{"formula": "SrO2", "sg": "C2/c", "case": "O vacancy, in equilibrium with the phases into which the crystal would decompose", "xc": "r2SCAN with HSE06 band edges", "remark": "further charges may be stable; From another starting structure this defect rearranged the whole cell, so a lower form exists, its energies are upper limits, and its levels may be wrong", "formation energy at the VBM for charge state 0 [eV]": 0.43}
{"formula": "LaYGa", "sg": "Pnma", "xc": "DFT (r2SCAN)", "closest Y–Ga contact distance [Å]": 2.97, "closest La–Ga contact distance [Å]": 3.24}
{"formula": "Rb2PdI2Br2", "sg": "Pmm2", "xc": "r2SCAN+rVV10 shifted to the HSE06 gap", "calculated blueshift of the absorption onset from the bandgap [eV]": 0.90, "direct absorption edge (α = 10 μm⁻¹) [eV]": 3.05, "coefficient of direct absorption for 589 nm light [per μm]": 0.00, "ideal solar conversion efficiency of a 0.5 micron thick PV cell without phonon-assisted absorption [%]": 5.2}
{"formula": "amorphous (ZrO2)0.57(SiO2)0.26(HfO2)0.17", "xc": "r2SCAN+rVV10", "remark": "a learned potential made the glass; this method failed its lab check; its conductivities tend to be low", "AF thermal conductivity at room temperature [W m⁻¹ K⁻¹]": 0.856, "D_th at room temperature [mm²/s]": 0.362}
{"formula": "CaAu2GaAl", "sg": "I-4m2", "xc": "DFT (r2SCAN)", "mean atomic volume [Å^3/atom]": 20.3}
{"formula": "YSc3Al4", "sg": "Pmma", "xc": "DFT (r2SCAN)", "imaginary dielectric function ε_2 (interband only) at 0.5 eV": 34, "imaginary dielectric function ε_2 (interband only) at 0.75 eV": 35, "imaginary dielectric function ε_2 (interband only) at 1 eV": 31, "imaginary dielectric function ε_2 (interband only) at 1.25 eV": 28, "imaginary dielectric function ε_2 (interband only) at 1.5 eV": 27, "imaginary dielectric function ε_2 (interband only) at 2 eV": 23}
{"formula": "AuP2", "sg": "Cmmm", "xc": "DFT (r2SCAN)", "D(E_F) [per eV per atom]": 0.39}
{"formula": "C14H9I", "sg": "Pnma", "xc": "vdW-DF2", "mean atomic volume [Å^3/atom]": 11.8, "expt.": "volume = 11.48 Å³/atom (293 K, diffraction)"}
{"formula": "amorphous Si74B14Al12 oxide", "xc": "r2SCAN+rVV10", "remark": "a learned potential made the glass", "specific heat capacity in the harmonic approximation at 100 K [J/g·K]": 0.265, "specific heat capacity in the harmonic approximation at 150 K [J/g·K]": 0.419, "specific heat capacity in the harmonic approximation at 200 K [J/g·K]": 0.549, "specific heat capacity in the harmonic approximation at 250 K [J/g·K]": 0.660, "specific heat capacity in the harmonic approximation at room temperature [J/g·K]": 0.754, "specific heat capacity in the harmonic approximation at 400 K [J/g·K]": 0.899}
{"formula": "AcH2I3", "sg": "C2/m", "xc": "r2SCAN+rVV10", "average volume of actinium atoms by Bader partitioning [Å^3]": 27.8, "average volume of hydrogen atoms by Bader partitioning [Å^3]": 10.9, "average volume of iodine atoms by Bader partitioning [Å^3]": 56.8}
{"formula": "Fr2KInF6", "sg": "Fm-3m", "xc": "DFT (r2SCAN)", "E_f [eV per atom]": -2.99}
{"formula": "YNi6As4", "sg": "P-6m2", "xc": "DFT (r2SCAN)", "As 4p-band center vs. E_F (occupied states) [eV]": -5.03}
{"formula": "SiC", "sg": "P63mc", "case": "Ga migration by the vacancy mechanism, 4H, on Si's site, paired with a vacancy of Si, charge -1, unpaired electrons: 2", "xc": "DFT (r2SCAN)", "energy barrier for migration within the (0 0 1) plane [eV]": 4.89, "highest solute-jump saddle-point energy E_sp [eV]": 3.85}
{"formula": "Y4ZrRh2N (100)", "sg": "C2/c", "xc": "DFT (PBEsol)", "surface energy per unit area [J m-2]": 1.36}
{"formula": "Bi3AsTe3 (101)", "sg": "P2_1/m", "case": "Bi-terminated, with AsTe3 beneath, from the bulk band edges", "xc": "hybrid DFT (HSE06)", "surface ionisation energy [eV]": 4.82}
{"formula": "BaPdAuGaSn", "sg": "P4/nmm", "xc": "DFT (r2SCAN)", "imaginary dielectric function ε_2 (interband only) at 3 eV": 5.5, "imaginary dielectric function ε_2 (interband only) at 5 eV": 6.9}
{"formula": "CsRb2PaS4", "sg": "C2/m", "xc": "r2SCAN+rVV10", "calculated minimum direct energy gap [eV]": 1.99, "calculated energy gap including spin-orbit interaction [eV]": 1.69}
{"formula": "Cr(O2)F4", "sg": "P-1", "xc": "r2SCAN+rVV10", "average QTAIM charge of Cr [e]": 2.24, "average QTAIM charge of O [e]": 0.06, "average QTAIM charge of F [e]": -0.59}
{"formula": "CaLaAgTe2Se", "sg": "Cmcm", "xc": "r2SCAN+rVV10", "distance to the convex hull [meV atom⁻¹]": 99, "cohesive energy [eV per atom]": 4.39, "ρ [g/cm^3]": 5.91, "energy of formation including the spin-orbit interaction [eV per atom]": -1.496}
{"formula": "SrLaZn4", "sg": "Pmmm", "xc": "DFT (r2SCAN)", "La NQCC (absolute value) [MHz]": 44.3, "highest nuclear quadrupole resonance frequency of lanthanum [MHz]": 9.44}
{"formula": "K3(B12H12)Cl", "sg": "R-3m", "xc": "DFT (r2SCAN)", "Cl NQCC (absolute value) [MHz]": 1.39, "highest nuclear quadrupole resonance frequency of chlorine [MHz]": 0.694}
{"formula": "wolframite InTaO4", "case": "-0.5% biaxial strain in the (001) plane", "xc": "revTPSS", "calculated E_g [eV]": 3.86}
{"formula": "Ga4V2O9", "sg": "P-3c1", "xc": "r2SCAN+U", "distance to the convex hull [meV atom⁻¹]": 41, "ρ [g/cm^3]": 5.89}
{"formula": "rhombohedral YOF", "sg": "R-3m", "case": "Zr on Y's site, in the growth that favours it most", "xc": "r2SCAN with HSE06 band edges", "formation energy for E_F in the middle of the band gap [eV]": -0.80}
{"formula": "BaAu2P4 (001) [Fddd]/CdTe (110) [F-43m] stack", "xc": "r2SCAN+rVV10", "minimum distance across the interface d_min [Å]": 2.53}
{"formula": "ZnBe2S3", "sg": "Fdd2", "case": "S on the Zn site", "xc": "r2SCAN with HSE06 band edges", "zero-phonon line for hole capture in charge state -1 [eV]": 2.32, "relaxation energy E_rel (hole capture, initial charge -1) [eV]": 1.23, "avg. phonon energy (h⁺ capture at q = -1) [meV]": 24, "HR factor S, lower limit (h⁺ capture, charge state -1)": 50.3, "classical activation energy for non-radiative capture of a hole by the defect with charge -1 [eV]": 0.24, "luminescence peak if a centre of charge -1 captures a hole radiatively [eV]": 1.09}
{"formula": "Ca4NiO6", "sg": "R-3c", "case": "Nd substituting for Ca, site 18e at 0.37 0 0.25", "xc": "r2SCAN with HSE06 band edges", "remark": "further charges may be stable", "300 K emission peak width (FWHM) for capture of a VBM hole by the 0 charge state [eV]": 0.53}
{"formula": "Ti2Al", "sg": "P-62m", "xc": "PET-MAD-S 1.6 (machine-learned potential)", "mean atomic volume [Å^3/atom]": 16.9}
{"formula": "Rb2Sc2F4Br3Cl", "sg": "I4mm", "case": "-4.5% biaxial strain in the (001) plane", "xc": "DFT (r2SCAN)", "lattice parameter a [Å]": 5.488, "c-axis length [Å]": 18.45, "ρ [g/cm^3]": 3.656, "mean nearest-neighbour distance [Å]": 2.408, "shortest Sc–neighbor distance in the first coordination shell [Å]": 1.942, "longest Sc–neighbour distance in the first coordination sphere [Å]": 1.943}
{"formula": "YMnZn11", "sg": "C2/m", "xc": "DFT (r2SCAN)", "C46 [GPa]": -1.7}
{"formula": "Ca2CuIrO6", "sg": "C2/m", "xc": "r2SCAN with spin–orbit coupling", "Cu orbital moment for magnetization along [0.72 0.04 1] [μB]": 0.063, "Ir orbital moment for magnetization along [0.72 0.04 1] [μB]": -0.037, "Cu orbital moment for magnetization along [−0.02 1 −0.03] [μB]": 0.022, "Ir orbital moment for magnetization along [−0.02 1 −0.03] [μB]": -0.034}
{"formula": "LaIr2As2", "sg": "P4/nmm", "xc": "DFT (r2SCAN)", "colour parameter L*": 73, "colour parameter a*": 3, "b* coordinate in CIELAB colour space": 3, "chroma in the CIE L*a*b* colour space": 4}